We ran DFT-PBEsol on Sn4Pb2Se3Te3 in P2/m (at 2 GPa) and found that its calculated band gap E_g is 0.00 eV.

When hexagonal BaO₃Tc is calculated with hybrid DFT (HSE06), the calculated band gap E_g is 2.89 eV.

We ran PBEsol+D3 on CuAu-ordered AsGa₂P and found that its calculated band gap E_g is 1.18 eV. As measured, GaP0.5As0.5 (alloy, F-43m) has a band gap of 2.05 eV.

We ran hybrid DFT (HSE06) on Ba₄SbSe₂ in I4₁/amd, No. 141 and found that its calculated band gap E_g is 0.00 eV.

When TiFeCuSn in F-43m is calculated with DFT (r2SCAN), the calculated band gap E_g is 0.00 eV.

We ran hybrid DFT (HSE06) on CrLa₃O in Pm-3m, No. 221 and found that its calculated band gap E_g is 0.00 eV.

We ran HSEsol on SrLaTiN3 in C2/c and found that its calculated band gap E_g is 2.85 eV.

We ran hybrid DFT (HSE06) on MoNbPt₂Si₆W in P1, No. 1 (P1 configuration, 0% heteroatomic pairs) and found that its calculated band gap E_g is 0.00 eV.

When a random mixed crystal of YTiₓCr₁₋ₓO₃ (x = 0.25) in Pnma, No. 62 is calculated with hybrid DFT (HSE06), the calculated band gap E_g is 2.17 eV.

When Mg₅SSe₃Te in Cm, No. 8 is calculated with hybrid DFT (HSE06), the calculated band gap E_g is 2.78 eV.

We ran hybrid DFT (HSE06) on AuF₆Ir in P-1, No. 2 and found that its calculated band gap E_g is 1.62 eV.

When Ge2SSe3 in P-1 (on the lattice of Hf2SSe3) is calculated with rVV10, the calculated band gap E_g is 0.00 eV.

When Gd₂N₃Pm in P-3m1, No. 164 is calculated with hybrid DFT (HSE06) (remark: 4f levels left out), the calculated band gap E_g is 0.18 eV.

When Ca₂HfN₄Nb in P2/m, No. 10 is calculated with PBEsol+DMFT, the calculated band gap E_g is 0.00 eV.

When Ga2Se5 in I4/m is calculated with G0W0 with spin-orbit coupling, the calculated band gap E_g is 2.44 eV.

We ran HSE06+D3(BJ) on In₂O₄Sr₃Te₂ in R-3m, No. 166 and found that its calculated band gap E_g is 0.00 eV.

When BaGaIrTi in F-43m, No. 216 is calculated with DFT-PBEsol, the calculated band gap E_g is 0.00 eV.

When Ba3Nb4O12 in Im-3m is calculated with hybrid DFT (HSE06), the calculated band gap E_g is 0.00 eV.

We ran HSE06+D3 on InS₃Sm in Pmc2₁, No. 26 (remark: 4f levels left out) and found that its calculated band gap E_g is 2.20 eV.

When CeBiBr6 in C2/m is calculated with hybrid DFT (HSE06), the calculated band gap E_g is 3.87 eV.

When Mo₃Se₂Te₆Ti in P3m1, No. 156 (-2% axial strain in the [1-100] direction) is calculated with rVV10, the calculated band gap E_g is 0.00 eV.

When AuSb2 in Pnnm is calculated with r²SCAN+SOC, the calculated band gap E_g is 0.00 eV. Measurements on AuSb2 (Pa-3) find a band gap of 0 eV (a metal, no gap).

We ran DFT (r2SCAN) on Fe₃Ge₂Tl in P6/mmm, No. 191 (remark: not the ground state) and found that its calculated band gap E_g is 0.00 eV.

When Au₄HfMn in C2/m, No. 12 (shear strain of +4.5% between the [010] and [100] directions) is calculated with hybrid DFT (HSE06), the calculated band gap E_g is 0.00 eV.